Simulation summary

crystal & space group & case & theory & remark & result & expt. \\
\hline
Cs3NaMo2O8 & P-3m1 & (11-20) surface, ending in 2 O over Cs3NaMo2O4, from the bulk band edges & r2SCAN & - & surface electron affinity χ 1.97 eV & - \\
Ca$_2$Ge$_7$O$_{16}$ & P$\bar{4}$b2, tetragonal & vanadium at the germanium position, 4g site at (0.37, 0.87, 0) & r2SCAN with HSE06 band edges & - & ZPL energy for electron capture by the +1 charge state 2.73 eV; Franck–Condon shift for electron capture at charge +1 0.92 eV; average phonon energy ⟨ħω⟩ for electron trapping at a defect of charge +1 77 meV; Huang–Rhys factor (lower bound) for electron capture in the +1 charge state 11.9; classical barrier height E$_b$ for radiationless electron capture at defect charge +1 0.89 eV; PL peak position for radiative electron capture by the +1 charge state 1.81 eV & - \\
Li$_2$O & Pnma, orthorhombic & -1.2% biaxial strain parallel to (001) & r2SCAN & - & average volume per atom 7.4 Å³ per atom & unstrained Li2O (Fm-3m): volume 8.23 Å³/atom (diffraction) \\
PdCoSr$_2$O$_5$ & Cmc2$_1$, orthorhombic & - & r2SCAN+U & - & convex hull distance ΔE$_{hull}$ 94 meV/atom; crystal density 5.98 g cm⁻³ & - \\
CrKRb$_2$F$_6$ & Fm$\bar{3}$m, cubic & - & HSE06 & - & calculated min. direct gap 6.02 eV & - \\
MnFe6Pd & Pmm2 & - & BEEF-vdW & - & magnetic moment per atom 2.38 μB/atom & - \\
CuZn(110) on Sr-ended SrHfO3(101) (orthorhombic perovskite structure) & - & - & r2SCAN+rVV10 with HSE06 band edges & - & Schottky barrier Φ$_n$ 2.48 eV & - \\
NbLaO$_4$ & I4$_1$/a, tetragonal & - & r2SCAN & elastically unstable & elastic tensor component C$_{16}$ -39.4 GPa & - \\
InNi$_5$Te & P4/mmm, tetragonal & - & r2SCAN & - & average Ni Bader charge -0.09 e; average In Bader charge 0.52 e; average Te Bader charge -0.05 e & - \\
Li$_2$Cu$_2$Pd & R$\bar{3}$m, rhombohedral & using the PdCu$_2$Zn$_2$ cell parameters & PET-OMat-S (machine-learned potential) & - & isotropic shear modulus μ (Hill approximation) 17.65 GPa; Hill-averaged Young's modulus 47.61 GPa; C11 105.9 GPa; C12 34.33 GPa; C13 21.29 GPa; C33 106.6 GPa & - \\
TlAuBa$_2$O$_4$ & P4/mmm, tetragonal & using the Ba$_2$AuInO$_4$ cell parameters & SCAN & - & calculated bandgap energy 0.00 eV & - \\
Cu$_2$Th & P6/mmm, hexagonal & - & r2SCAN & - & 1D u$_{rms}$(Th) at 298 K 0.091 Å; 1D u$_{rms}$(Cu) at 298 K 0.103 Å & - \\